r2SCAN+rVV10 with HSE06 band edges predicts that a vacant C site (Va_{C}) in Rb₂(C₆HO₄Cl₂)₂(C₆H₂O₄Cl₂)·6H₂O (P-1, No. 2) (Wyckoff 2i, at 0.48 0.1 0.15 in direct coordinates) has a zero phonon line (electron capture at charge +1) of 1.56 eV.
r2SCAN+rVV10 predicts that Cs3RbAg2As2 (Pm) has a formation energy of -0.48 eV per atom.
r2SCAN+U gives Tl2PbNiF6 (Pmmn) a distance to the next valence band of its spin of 0.00 eV.
r²SCAN predicts that MoPt₂Si₃ (Pmc2₁, No. 26) has a formation energy of -0.65 eV per atom.
r2SCAN+rVV10 gives TaN(11-20) (P-62m)/orthorhombic WTe₂(001) a shortest distance across of 3.15 Å.
r2SCAN+rVV10 gives Hg2SnF6 (P-1) a volume of 16.0 Å³ per atom.
GGA-PBEsol predicts that Cu₂HgBrCl₂I (P1, No. 1) (remark: without LO-TO splitting) has a highest zone-center phonon of 245 cm⁻¹.
r²SCAN gives SnWO4 (P213) (remark: signs depend on the cell's orientation) a second-harmonic coefficient (d14) of 0.19 pm/V.
r2SCAN with spin–orbit coupling gives holes in HgAs2 (P-3m1) (remark: The undoped crystal's own electrons and holes change the coefficient by 10 μV/K or more up to 10¹⁸ per cm³ at 300 K, up to 10¹⁹ at 600 K and up to 10²⁰ at 900 K, and the second set's often at heavier doping and lower temperature too. Those values, of which some even have their sign reversed, hang on the gap, and on giving electrons and holes the same relaxation time. r2SCAN usually makes a gap too narrow. HSE06 gives these bands a gap of 0.26 eV) a highest power factor over relaxation time (300 K) of 9.9 ×10¹⁰ W/(m K² s), a highest power factor over relaxation time (600 K) of 23 ×10¹⁰ W/(m K² s) and a highest power factor over relaxation time (900 K) of 34 ×10¹⁰ W/(m K² s).
r²SCAN gives Ba₂Pd₄Sn₃ (Cmce, No. 64) an electrons per atom (filled shells, Ba 5p) of 5.9, a band centre from the Fermi level (filled shells, Ba 5p) of -13.55 eV, an electrons per atom (filled shells, Pd 4d) of 9.4, a band centre from the Fermi level (filled shells, Pd 4d) of -2.96 eV, an electrons per atom (filled shells, Sn 5s) of 1.5 and a band centre from the Fermi level (filled shells, Sn 5s) of -7.32 eV.
SevenNet-l3i5 (machine-learned potential) predicts that ordered Zr₀.₅Ti₀.₅Si (Pmc2₁, No. 26) has an elastic Debye temperature of 512.4 K.
HSE06 with spin–orbit coupling predicts that a GaP₀.₂₅As₀.₇₅/AlP₀.₄₃₇₅As₀.₅₆₂₅ heterostructure, coherently strained to (110)-oriented GaP has an electron barrier from the first layer into the second of -0.422 eV, a hole barrier from the first layer into the second of 0.710 eV, a theoretical first layer's gap of 1.376 eV and a theoretical second layer's gap of 1.664 eV.
r2SCAN+rVV10 gives GdSI (Pmmn, No. 59) a rms displacement at 298 K (I, a) of 0.116 Å, a rms displacement at 298 K (I, b) of 0.242 Å and a rms displacement at 298 K (I, c) of 0.134 Å.
DFT-LDA predicts that a two-dimensional (2D) nanosheet of magnesium chloride (in-plane ε_xx = ε_yy = +1%) has an electron effective mass of 0.38 electron masses.
r²SCAN gives Pd₂Pt₅Al (Pbam, No. 55) a volume of 14.9 Å³ per atom.
r2SCAN with spin–orbit coupling gives HfGa₂ (I4₁/amd, No. 141) (remark: The undoped crystal's own electrons and holes change the coefficient by 10 μV/K or more up to 10²¹ per cm³ at 300 K, up to 10²¹ at 600 K and up to 10²¹ at 900 K, and the second set's often at heavier doping and lower temperature too. Those values hang on the overlap, and on giving electrons and holes the same relaxation time. HSE06 gives these bands no gap) a undoped carriers of each sign (300 K) of 3.4e+21 per cm³, a undoped carriers of each sign (600 K) of 3.4e+21 per cm³ and a undoped carriers of each sign (900 K) of 3.5e+21 per cm³.
r2SCAN+rVV10 gives TiP₂S₈Cl₂ (P2₁/c, No. 14) a formation energy of -0.68 eV per atom.
GGA-PBEsol predicts that NbPd₂ (Immm, No. 71) (at a pressure of 4 GPa) has a lowest optical phonon at the zone centre (negative if imaginary) of 141.7 cm⁻¹.
r²SCAN predicts that PdSeS (C2/m, No. 12) has an electrons per atom (filled shells, Pd 4d) of 8.9, a band centre from the Fermi level (filled shells, Pd 4d) of -3.00 eV, an electrons per atom (filled shells, Se 4p) of 4.2, a band centre from the Fermi level (filled shells, Se 4p) of -3.76 eV, an electrons per atom (filled shells, S 3p) of 4.3 and a band centre from the Fermi level (filled shells, S 3p) of -4.30 eV.
r²SCAN predicts that Y₂MgGeC (P4/mmm, No. 123) has an interband ε2 (0.5 eV) of 19, an interband ε2 (0.75 eV) of 17, an interband ε2 (1 eV) of 16, an interband ε2 (1.25 eV) of 16, an interband ε2 (1.5 eV) of 13 and an interband ε2 (2 eV) of 18.
r2SCAN+U predicts that LiBaCrF6 (P21/c) has a shear modulus of 21.2 GPa, a Young's modulus of 54.3 GPa, a Poisson ratio of 0.28, a density of 4.28 g/cm³, a hydrostatic bulk modulus of 33.3 GPa and a universal anisotropy index of 1.8.
r2SCAN+rVV10 gives C₂H₇B₇ClIP₂ (P2₁/c, No. 14) a band centre from the valence band top (filled shells, I 5p) of -1.25 eV, an electrons per atom (filled shells, Cl 3p) of 5.3 and a band centre from the valence band top (filled shells, Cl 3p) of -2.94 eV.
r2SCAN+U predicts that CaEuFeNbO₆ (F-43m, No. 216) has an electrons per atom (filled shells, Eu 5d) of 0.8, a band centre from the Fermi level (filled shells, Eu 5d) of -5.13 eV, an electrons per atom (filled shells, Eu 4f) of 6.6, a band centre from the Fermi level (filled shells, Eu 4f) of -0.14 eV, an electrons per atom (filled shells, Fe 3d) of 5.7 and a band centre from the Fermi level (filled shells, Fe 3d) of -7.24 eV.
r2SCAN+rVV10 shifted to the HSE06 gap gives K3SmTb2Te6 (C2/m) (remark: 4f levels left out) a theoretical onset above band gap of 0.93 eV, an onset of direct absorption at 10 per μm of 2.90 eV, a direct absorption at 589 nm of 0.00 per μm and an efficiency of an ideal solar cell 0.5 μm thick by direct absorption of 4.4 %.
r2SCAN with spin–orbit coupling predicts that Co₄Ir₅ (Immm, No. 71) has an orbital moments (spins along c, Co) of 0.080 μB.
r²SCAN gives BaIn₂Ga₂ (I4/mmm, No. 139) (at a pressure of 2 GPa) a lowest optical phonon at the zone centre (negative if imaginary) of 50.84 cm⁻¹.
HSE predicts that CsAuO (I4/mmm, No. 139) has a volume of 27.6 Å³ per atom. Measurements on it find a volume of 26.54 Å³/atom (diffraction).
r2SCAN with HSE06 band edges gives a F atom occupying an O lattice site (F_{O}) in chekhovichite (Bi₂Te₂O₅(TeO₃)₂) (Wyck. 4e, frac. coords 0.06 0.65 0.34, defect's lowest-energy growth limit) a formation energy with Fermi level in mid gap of 0.21 eV.
r2SCAN+rVV10 gives ordered Ba₀.₈Ca₀.₂Se (R-3m, No. 166) an energy above hull of 27 meV/atom, a cohesive energy of 4.82 eV/atom and a density of 4.82 g/cm³.
r²SCAN predicts that Zr₅Sn (P-62m, No. 189) has a volume of 22.9 Å³ per atom.
r²SCAN predicts that La2NiC4 (Ibam) has a theoretical band gap of 0.00 eV.
r²SCAN predicts that Ca₂NiRhSn₄ (Amm2, No. 38) has a resistivity times mean free path along worst axis of 22.7 ×10⁻¹⁶ Ω m².